Computed values

Task: estimate the HSE06 result for NbOF (P-1, triclinic).
Answer: computed Eg^dir 0.65 eV and density 5.10 g/cm^3

Q: What does HSE06 give for MgH2 (Pnma)?
A: The computed Eg^dir is 4.35 eV and the computed SOC-corrected band gap is 2.78 eV.

Task: estimate the HSE06 result for InTa(PO₄)₂(SO₄) (Cc, monoclinic).
Answer: computed Eg^dir 5.08 eV, computed SOC-corrected band gap 5.03 eV and computed direct band gap with SOC 5.03 eV

Q: What does HSE06 give for C₂₀H₁₁ClN₂O₃ (P-1, triclinic)?
A: The computed Eg^dir is 1.73 eV and the computed SOC-corrected band gap is 1.66 eV.

In experiments on ZnCr2Se4 (Fd-3m), the optical gap is 1.28 eV (at room temperature, by optical measurement, on a single crystal).
Task: estimate the HSE06 result for ZnCr2Se4 (Fd-3m).
Answer: computed Eg^dir 1.36 eV

Task: estimate the HSE06 result for aluminium triazide (Al(N₃)₃) (I-4, tetragonal).
Answer: computed Eg^dir 4.15 eV

Task: estimate the HSE06 result for C₁₀H₁₀FN₂O₂V (C2/c, monoclinic).
Answer: computed Eg^dir 4.90 eV and computed SOC-corrected band gap 4.87 eV

Task: estimate the HSE06 result for K₃Fe₂Cl₈ (P-1, triclinic).
Answer: computed Eg^dir 0.07 eV